At the r2SCAN level, Ga<sub>5</sub>IrSc<sub>3</sub> in P-62m shows an intensity reflection coefficient at 450 nm of 50 %, an intensity reflection coefficient at 550 nm of 55 %, an intensity reflection coefficient at 633 nm of 49 % and an intensity reflection coefficient at 650 nm of 49 %.

According to HSE06, Cr<sub>Zr</sub> in ZrSrF<sub>6</sub> in Cmme has a (−1/−2) thermodynamic transition level above the valence band edge of 6.41 eV and a (−1/−2) thermodynamic transition level below the conduction band edge of 2.31 eV.

According to r2SCAN with spin–orbit coupling, austenite (Fe) has an orbital moment per Fe atom (M ∥ a) of 0.044 Bohr magnetons.

At the r2SCAN level, interfacial S occupying the N site in the HfN(111)/GaN(0001) junction (0.71×10¹⁴ cm⁻²) (remark: the reference site may not be converged; an idealized interface; this method failed its lab check on Si and Ge) shows a dopant energy at the interface relative to that in bulk GaN of -0.19 eV and a dopant energy at the interface relative to that in bulk HfN of -1.34 eV.

At the r2SCAN-L level, Ni<sub>3</sub>B in Pnma shows a cell length a of 5.181 Å, a b-axis length of 6.603 Å and a c-axis lattice parameter of 4.378 Å. Experimentally, it has a = 5.222, b = 6.617, c = 4.392 Å (polycrystal, 293 K, Guinier powder X-ray diffraction, on the paper's own axes).

According to r2SCAN, RhTi<sub>3</sub>C in Cmcm has an optical dielectric constant (real part, 633 nm) of -0.57 and a dielectric loss factor ε″ at 633 nm wavelength of 22.

At the PBEsol level, Bi<sub>2</sub>LiLa in P4/nmm (at the lattice parameters of LaPdBi<sub>2</sub>) (remark: without LO-TO splitting) shows an ω<sub>max</sub>(Γ) of 373 cm-1.

At the HSE06 level, O<sub>P</sub> in In<sub>4</sub>HgP<sub>4</sub>S in R3m (3a position with (x, y, z) = (0, 0, 0.05)) shows a (+1/0) thermodynamic transition level above the valence band edge of 1.17 eV and a donor ionization energy (+1/0) of 0.00 eV.

According to PBEsol, Ba4Zn3Al in Pmm2 has a formation energy per atom of -0.2 eV atom⁻¹.

According to r2SCAN, Li2Mg3VMo6N12 in P-31m (remark: the magnetic order is undecided) has a maximum local moment m<sub>max</sub> of 0.93 Bohr magnetons, a volume magnetization μ<sub>0M</sub> of 0.05 T, an abs(P(E<sub>F</sub>)) of 79 % and a min(E<sub>non</sub>-FM) − E<sub>FM</sub> of 0.0 meV per magnetic atom.

According to r2SCAN, NbRu2Pt in P4/mmm has a DOS(E<sub>F</sub>) (with SOC) of 0.69 per eV per atom and an atomisation energy per atom including spin-orbit effects of 6.37 eV atom⁻¹.

According to AMSET (on r2SCAN's bands), α-quartz SiO<sub>2</sub> has an electron drift mobility in the photodiode of 156.8 cm²/Vs and a photodiode hole mobility μ<sub>h</sub> of 7.5 cm²/Vs.

At the r2SCAN+U level, Fr2WF6 in I4/mmm shows a volume magnetization μ<sub>0M</sub> of 0.11 T.

According to BLYP, Al<sub>3</sub>Pt<sub>2</sub> in P-3m1 (uniaxial strain ∥ [11-20]: +2%, transverse dimensions constant) has a density of states within about 0.2 eV of the Fermi energy of 0.179 states/eV per atom.

According to r2SCAN, RhCdTlCl<sub>6</sub> in P312 (+1% biaxial strain parallel to (10-10)) (remark: without LO-TO splitting) has an ω<sub>max</sub>(Γ) of 308 cm-1.

At the r2SCAN+rVV10 level, the (110) surface of Sr3Bi2Si3S12 in Ia-3d shows a specific surface energy of 0.7 J/m2.

According to LDA, VCuRb<sub>2</sub>S<sub>4</sub> in Fddd has a calculated band gap of 1.2 eV.

At the DD-r2SCANH level, AuLaO<sub>2</sub> in R-3m (+1.5% biaxial strain parallel to (0001)) shows a calculated band gap of 4.3 eV.

At the r2SCAN level, Ti6Co2N in P21/c shows an unscreened Drude plasma frequency ħω_p of 1.53 eV, a lowest unscreened intraband plasma energy over electric-field directions of 1.38 eV, an energy of the lowest-lying plasmon of 15.48 eV, an opaque-surface solar absorptance α<sub>sol</sub> of 44 %, a daylight transmittance of a 10 nm film of 18 % and a width of the hyperbolic frequency range of 0.00 eV.

According to r2SCAN+rVV10, Tl3ScSb2Se6 in C2/m has a valence-band separation E<sub>v1</sub> − E<sub>v2</sub> of 0.42 eV.

At the PBEsol level, the (010) surface plane of Zn<sub>3</sub>MgSSe<sub>3</sub> in Cm (4.0 Å thick) shows an E<sub>vac</sub> − E<sub>VBM</sub> of 6.2 eV.

According to r2SCAN shifted to the HSE06 gap, RbLi6B2O6F in Pnma, no. 62 has a direct optical absorption onset E<sub>onset</sub> at 1 μm⁻¹ of 7.18 eV, a calculated onset energy in excess of the band gap E<sub>g</sub> of 0.96 eV, a direct optical absorption onset E<sub>onset</sub> at 10 μm⁻¹ of 8.56 eV, an α<sub>dir</sub>(589 nm) of 0.00 per μm and a η<sub>max</sub> of an ideal 0.5 μm thick solar cell (direct transitions only) of 0.0 %.

At the r2SCAN+rVV10 level, AlInP<sub>2</sub>(100) [zincblende (110)] covered by cubic cadmium sulfide (110) (remark: not checked against measurements) shows a VBO (CdS − AlInP<sub>2</sub>) of -0.82 eV and a CBO (CdS − AlInP<sub>2</sub>) of -1.10 eV.

According to HSE06, GdCdTiSbO7 in Imma has a calculated band gap of 4.5 eV.

According to r2SCAN, Y<sub>2</sub>PS in R-3m has a daylight transmittance of a 10 nm film of 85 %, a width of the hyperbolic frequency range of 0.00 eV and an absorptive part ε<sub>2</sub> of the interband dielectric function averaged from 800 to 2500 nm of 2.1.

According to r2SCAN+rVV10, molybdenum digermanide (100) deposited on magnesium metavanadate (10-1) has a shortest interfacial contact distance of 1.87 Å and an interface dipole barrier of -0.34 eV.

According to r2SCAN, SnMg<sub>2</sub>YN in P4/mmm has an Y-site V<sub>zz</sub> of -16.4 ×10²¹ V/m², an asymmetry parameter of the electric field gradient at Y of 0.00, a Mg-site V<sub>zz</sub> of -3.03 ×10²¹ V/m², an asymmetry parameter of the electric field gradient at Mg of 0.35, a magnitude of the Mg quadrupole coupling constant of 14.6 MHz and a highest-frequency Mg NQR line of 4.27 MHz.

At the r2SCAN level, Zn<sub>4</sub>Pt in Im-3m shows a L* of 85, a CIE 1976 a* coordinate of -4, a CIE b* of 4 and a CIELAB chroma of 5.

At the r2SCAN level, CuNi<sub>6</sub>Fe in P4/mmm shows a mean Fe Bader volume of 9.9 Å^3, a mean Ni Bader volume of 10.9 Å^3 and a mean Cu Bader volume of 10.6 Å^3.

At the HSE06 level, the (010) surface plane of GaIn<sub>2</sub>P<sub>2</sub>Sb in Cm (6.3 Å thick) shows a conduction band minimum below the vacuum level of 4.4 eV.

According to LDA, MgInF6 in Fm-3m has a bulk modulus B of 75 GPa.

According to r2SCAN, In<sub>2</sub>MgSeS<sub>3</sub> in P1 has a lowest zone-center optical phonon frequency (negative if imaginary) of 78.21 cm-1, a mean electronic dielectric constant ε<sub>∞</sub> of 5.093 and a mean long-wavelength refractive index of 2.257.